Q: What volume of the conventional unit cell has been measured for TlU2Se6 (Immm, Z = 2, single crystal, 100 K, single-crystal XRD)?
A: 485.4 Å³, or 26.97 Å³ per atom.

Task: give the experimental result for C8H12BP (P-1, 44 atoms per cell, 99 K, diffraction).
Answer: volume of the conventional unit cell 420.3 Å³, or 9.55 Å³ per atom

Q: What volume of the conventional unit cell has been measured for Pt2In3 (D5_13, P-3m1, Z = 1)?
A: 97.92 Å³, or 19.58 Å³ per atom.

Q: What volume of the conventional unit cell has been measured for SnICl (Pnma, 12 atoms per cell, X-ray diffraction)?
A: 374.5 Å³, or 31.21 Å³ per atom.